rVV10 gives ScInS3 (No. 11) (+1.5% uniaxial deformation along [010]) a cell volume per atom of 25.3 Å³ per atom.
PBEsol predicts that BaMgZnGa2 (C2) has a cell volume per atom of 23.0 Å³ per atom.
r2SCAN gives Cu3Ag (No. 166) a cell volume per atom of 13.1 Å³ per atom.
HSE06 gives Cs2Cu2SSe (No. 38) a cell volume per atom of 36.2 Å³ per atom.
PET-MAD-S 1.6 (machine-learned potential) gives HfSiO4 (I41/amd) (+1% biaxial strain in the (100) plane) a cell volume per atom of 10.9 Å³ per atom. Measurements on unstrained HfSiO4 (I41/amd) find a volume of 10.73 Å³/atom (diffraction).
r2SCAN+rVV10 predicts that Cu2Mo2S5 (No. 2) has a cell volume per atom of 17.0 Å³ per atom.
AM05 predicts that BaHSeBr (No. 186) has a cell volume per atom of 30.7 Å³ per atom.
vdW-DF-C09 predicts that ordered In0.8Ga0.2P (No. 82) has a cell volume per atom of 24.9 Å³ per atom.
r2SCAN gives ordered Ba2Se0.5S2.5 (No. 8) a cell volume per atom of 30.3 Å³ per atom.
r2SCAN predicts that Pb4MgS3Se2 (No. 107) has a cell volume per atom of 26.4 Å³ per atom.
r2SCAN+rVV10 predicts that Sr2Ni4Si3Ge (No. 38) has a cell volume per atom of 16.8 Å³ per atom.
r2SCAN gives MgCu8Zn2 (No. 71) a cell volume per atom of 12.8 Å³ per atom.
r2SCAN gives Sc2TlInSe4 (P2/m) a cell volume per atom of 25.8 Å³ per atom.
r2SCAN gives MgNiAl4 (No. 51) a cell volume per atom of 16.1 Å³ per atom.
r2SCAN gives double perovskite Sr2CaUO6 a cell volume per atom of 15.2 Å³ per atom.
r2SCAN predicts that Na2AmAtO6 (R-3) has a cell volume per atom of 14.0 Å³ per atom.
r2SCAN+rVV10 predicts that ordered Mg0.5Cd0.5In (No. 139) has a cell volume per atom of 22.8 Å³ per atom.
HSE06 predicts that GeC (No. 156) has a cell volume per atom of 11.9 Å³ per atom.
PBE+D3 gives Rb3Sb2Br9 (No. 164) a cell volume per atom of 36.2 Å³ per atom. Measurements on it find a volume of 37.89 Å³/atom (diffraction).
r2SCAN+SOC gives Na2ScF5 (Immm) (at 6 GPa) a cell volume per atom of 12.9 Å³ per atom.
r2SCAN gives Ca2Au7Zn12 (No. 147) a cell volume per atom of 18.1 Å³ per atom.
r2SCAN+rVV10 predicts that SnTeSe (No. 62) has a cell volume per atom of 31.9 Å³ per atom.
r2SCAN gives KPF6 (No. 148) a cell volume per atom of 12.9 Å³ per atom. Experiment gives KPF6 (Pa-3) a volume of 14.32 Å³/atom (diffraction).
r2SCAN predicts that elpasolite Rb2NaInF6 has a cell volume per atom of 16.2 Å³ per atom.